Calculated properties

Calculations on CuZnCr$_{4}$Se$_{8}$ (F$\bar{4}$3m) (at 300 K) with r²SCAN yield a cubic forces at classical thermal displacements percent of harmonic of 18, a four phonon percent of heat carrying phonons scattering of 6 and a tunnelling percent of conductivity of 2.
With r²SCAN, we obtain for diamond cubic Si (Fd$\bar{3}$m) (at 300 K) a median free path (heat carriers) of 440 nm, a median speed (heat carriers) of 4.8 km/s and a median lifetime (heat carriers) of 83 ps.
With GGA-PBEsol, we obtain for CsAu$_{2}$F$_{3}$ (Immm) a lowest optical phonon at the zone centre (negative if imaginary) of -54.28 cm⁻¹.
Calculations on Fr$_{2}$KPdF$_{6}$ (I4/mmm) with r²SCAN yield a nearest neighbours (Pd–F) of 1.97 Å, a nearest neighbours (K–F) of 2.56 Å and a nearest neighbours (Fr–F) of 3.22 Å.
Calculations on Na$_{2}$W$_{2}$O$_{7}$ (Ima2) with r²SCAN yield an electronic permittivity of 4.26, a lowest optical vibration at Γ of 65 cm⁻¹, a highest vibration at Γ, with the longitudinal shift of 995 cm⁻¹ and a mean frequency of the polar vibrations of 156 cm⁻¹.
With PET-MAD-S 1.6 (machine-learned potential), we obtain for a neutral Y vacancy (VY) (site 3 of 4) in ordered Y$_{3}$Sc$_{0.5}$Al$_{0.5}$N$_{4}$ (P2/m) (32-atom cell, from the pure elements) a formation energy of 8.10 eV.
Calculations on WMoSe2S2 (Pm) (temperature: 300) with r2SCAN+rVV10 yield a lattice thermal conductivity along c at 300 K by the Boltzmann equation in r2SCAN of 6.84 W/(m K).
Calculations on Zr2Co3Ni (R-3m) with r²SCAN yield a quadrupole coupling size (Co) of 19.0 MHz, a highest NQR line (Co) of 3.82 MHz, a field gradient Vzz (Ni) of -4.05 ×10²¹ V/m², a field gradient's asymmetry (Ni) of 0.00, a quadrupole coupling size (Ni) of 15.9 MHz and a highest NQR line (Ni) of 7.94 MHz.
Calculations on Cu$_{2}$ZnSnSe$_{3}$S (P1) with HSEsol yield a computed least direct gap of 1.00 eV, a density of 5.53 g/cm³ and an energy above competing phases of 3 meV/atom. Experiment gives Cu2ZnSn(S0.25Se0.75)4 (alloy, kesterite, I-4) an optical gap of 1.1 eV (film, solar cell absorber, S/(S+Se) ratio by EDS, external quantum efficiency).
With r2SCAN+rVV10, we obtain for CePuBr$_{6}$ (C2/m) a site moments (Ce) of 1.02 μB and a site moments (Pu) of 4.80 μB.
Calculations on ordered Sn$_{0.5}$Ge$_{0.5}$O$_{2}$ (Cmmm) with PET-OMAD-S (machine-learned potential) yield a bulk modulus of 206 GPa.
With r²SCAN, we obtain for SrMg$_{2}$In$_{9}$ (P4/mmm) a colour CIELAB (L*) of 94, a colour CIELAB (a*) of 0.00, a colour CIELAB (b*) of 2 and a colour CIELAB (C*) of 2.
Calculations on Nb$_{10}$Ge$_{6}$B (P$\bar{3}$1m) with r²SCAN yield a mean Bader basin volume (Nb) of 14.9 Å³, a mean Bader basin volume (Ge) of 18.6 Å³ and a mean Bader basin volume (B) of 12.2 Å³.
With rVV10, we obtain for scheelite-type SrMoO4 (I41/a) a volume of 14.9 Å³/atom. Measurements on it find a volume of 14.55 Å³/atom (diffraction).
With r2SCAN+rVV10, we obtain for Na3PuBr6 (R3) an energy above hull of 24 meV/atom, a cohesive energy of 3.43 eV/atom, a density of 4.28 g/cm³ and a formation energy with spin-orbit coupling of -1.817 eV/atom.
With r2SCAN+rVV10, we obtain for a (110)-oriented surface of AgCl₆Cs₂Tl (Fm3̄m, cubic) (another cut) a surface energy of 0.50 J/m2.
Calculations on orthorhombic Ag₂PbSiS₄ (I222, no. 23) with r²SCAN yield a nearest neighbours (Si–S) of 2.13 Å, a nearest neighbours (Ag–S) of 2.51 Å and a nearest neighbours (Pb–S) of 3.07 Å.
With r²SCAN, we obtain for Rb$_{5}$Zr$_{4}$F$_{21}$ (P2$_{1}$) an electron density of states mass of 16 m_e, an effective density of conduction states at 300 K of 1.7e+21 per cm³, a distance to the next conduction band of 0.00 eV, a hole density of states mass of 23 m_e, an effective density of valence states at 300 K of 2.8e+21 per cm³ and a distance to the next valence band of 0.00 eV.
With r2SCAN+rVV10 with HSE06 band edges, we obtain for cubic SrTiO$_{3}$(110) on orthorhombic Sb$_{2}$S$_{3}$(100) a valence offset (film less substrate) of -1.16 eV and a conduction offset (film less substrate) of 0.39 eV.
Calculations on La$_{2}$Co$_{3}$Ga (Fmmm) with r²SCAN yield an electrons per atom (filled shells, La 5d) of 2.3, a band centre from the Fermi level (filled shells, La 5d) of -2.02 eV, an electrons per atom (filled shells, La 4f) of 0.2, a band centre from the Fermi level (filled shells, La 4f) of -1.39 eV, an electrons per atom (filled shells, Co 3d) of 7.8 and a band centre from the Fermi level (filled shells, Co 3d) of -2.07 eV.
Calculations on the (01$\bar{1}$2) surface of NASICON-type AgSn$_{2}$(PO$_{4}$)$_{3}$ (top layer half a layer of AgO$_{2}$, then PO$_{2}$) with r²SCAN yield a filled surface states above valence top of 0.59 eV, an empty surface states below conduction bottom of 0.47 eV and a tensile surface stress averaged over directions of 1.9 N/m.
With r²SCAN, we obtain for the (0001) surface of Mn3Ni (P63/mmc) (ending in Mn3Ni over Mn3Ni) a tensile surface stress averaged over directions of 0.9 N/m.
With r²SCAN, we obtain for CsBa$_{2}$ReO$_{6}$ (R$\bar{3}$) a formation energy of -2.38 eV/atom.
With HSE, we obtain for Ca$_{3}$MnO$_{4}$ (C2/m) a free path beyond which half of the heat is carried at 300 K by the Boltzmann equation in HSE06 of 7.2 nm and a share of the heat-carrying phonons' scattering that is by four-phonon collisions at 300 K by the Boltzmann equation in HSE06 of 19.0 %.